compound & space group & case & method & remark & result & lab value \\
\hline
boron nitride (BN) & Fmm2 & +5.4% [001]/[010] shear strain & vdW-DF3-opt2 & without LO-TO splitting & highest zone-center phonon 1350 cm-1 & unstrained BN (hexagonal, AA' stacking, P63/mmc): highest zone-centre phonon 1366 cm⁻¹ (Raman spectroscopy) \\
yttrium niobium nitride (YNbN$_2$) & P6$_3$/mmc & evaluated at temperature T = 300 K & r2SCAN & - & lattice thermal conductivity within one 100 nm grain (a) 40 W/(m K); lattice thermal conductivity within one 100 nm grain (b) 40 W/(m K); lattice thermal conductivity within one 100 nm grain (c) 20 W/(m K) & - \\
cubic Cs2UBr6 (cesium uranium bromide) & Fm-3m & - & HSE06 & - & sizes of the largest moments within atomic spheres (U) 1.94 μB & - \\
BaSr$_3$In$_4$As$_2$P$_2$ & Cm & m/n superlattice, m = 2, n = 2 & PBEsol & - & volume 29.5 Å³/atom & - \\
Ta-Cr-Mn compound Ta$_2$CrMn$_3$ & R$\bar{3}$m & - & r2SCAN & - & site moments (Ta) -0.24 μB; site moments (Cr) -1.53 μB; site moments (Mn) 2.28 μB & - \\
Mn$_3$O$_5$(OH) & Cm & - & r2SCAN & - & density 4.75 g/cm³; energy above competing phases 12 meV/atom; cohesive energy 4.78 eV/atom & - \\
lanthanum platinum aluminum germanide (La$_2$Pt$_4$AlGe$_3$) & P$\bar{4}$m2 & - & r2SCAN & - & mean Bader charge (La) 1.65 e; mean Bader charge (Pt) -1.46 e; mean Bader charge (Al) 1.82 e; mean Bader charge (Ge) 0.24 e & - \\
C2/m In2Ge2O7(010) on Fm-3m Xe(111) & - & - & r2SCAN+rVV10 & - & work of separation 0.237 J/m²; shortest distance across 3.23 Å; interface dipole 0.543 eV & - \\